First-principles data

ilmenite NaO$_{3}$Sb (space group R$\bar{3}$) was studied in r2SCAN+rVV10 (remark: without LO-TO splitting), where its highest zone-center phonon frequency equals 666 cm⁻¹.
Within PBE, triclinic B$_{2}$ClLaO$_{4}$ (space group P$\bar{1}$) is found to have a net magnetic moment of 0.0 μB per atom.
Within HSE06, hexagonal BaO$_{6}$SrTc$_{2}$ (space group P6$_{3}$/mmc) is found to have a formation energy of -2.2 eV per atom.
cubic BaZrO3 (space group Pm-3m) was studied in PBEsol, of the electrons alone, at long wavelengths, where its refractive index equals 2.221 and its birefringence equals 0.000.
tetragonal K$_{2}$Po$_{4}$TaTl (space group I$\bar{4}$2m) was studied in r2SCAN+rVV10, where its density equals 6.94 g/cm³, its energy above competing phases equals 23 meV/atom and its cohesive energy equals 3.30 eV/atom.
monoclinic Pa$_{2}$Th$_{2}$U (space group C2/m) was studied in PBE, where its volume equals 27 Å³ per atom.
CaAl2TiO6 (space group P4/mmm) was studied in r2SCAN, where its volume equals 10 Å³ per atom.
Within PBEsol, tetragonal BLiO$_{2}$ (space group I$\bar{4}$2d) (+1.5% isotropic strain within the (001) plane) is found to have a volume of 7 Å³ per atom. Experimentally, unstrained BLiO2 (P21/c) has a volume of 9.26 Å³/atom (diffraction).
Within r2SCAN's bands fitted to HSE06's (with spin-orbit coupling), tetragonal K$_{2}$N$_{4}$TiW (space group I$\bar{4}$) (temperature: 300, bands: hse06, carriers: holes, doping: 19) is found to have a band gap of the bands used, in HSE06 with spin-orbit coupling of 2.95 eV.
Within HSE06@PBE, the (100) surface of HfO2 (space group P42/nmc) (14.4 Å film) is found to have a calculated smallest direct gap of 5.548 eV. In the lab, bulk HfO2 (monoclinic, P21/c) shows a smallest direct gap of 5.61 eV (powder, 300 K, diffuse reflectance).
Mn4Co3Al (space group R3m) was studied in r2SCAN, where its net magnetic moment equals 1.2 μB per atom.
rhombohedral LuSe$_{3}$Si (space group R$\bar{3}$) was studied in r2SCAN+rVV10, where its net magnetic moment equals 0.0 μB per atom.
Within LDA, a sheet of NbNBr (two layers, parallel, Br over N) is found to have a density of states within about 0.2 eV of the Fermi level of 1.224 states/eV per atom.
Within EAM (force field), tetragonal AgAl$_{2}$Cu (space group P4/mmm) (remark: doubtful: it relaxed to a cell whose proportions differ from the given one's by over 8%) is found to have a shear modulus (Hill average) of 40.07 GPa, a Young's modulus (Hill average) of 108.3 GPa, an elastic constant C11 of 156.7 GPa, an elastic constant C12 of 105.6 GPa, an elastic constant C13 of 102.8 GPa and an elastic constant C33 of 156.8 GPa.
Within PBEsol, rhombohedral BeSeTeZn (space group R3m) is found to have an elastic constant C33 of 127.2 GPa, an elastic constant C44 of 29.97 GPa, a Poisson's ratio (Hill average) of 0.269, a longitudinal speed of sound in a polycrystal of 4.552 km/s, a transverse speed of sound in a polycrystal of 2.558 km/s and an elastic Debye temperature of 301.6 K.
cubic AuCdNb$_{6}$ (space group Pm$\bar{3}$) was studied in r2SCAN, where its formation energy equals 0.0 eV per atom.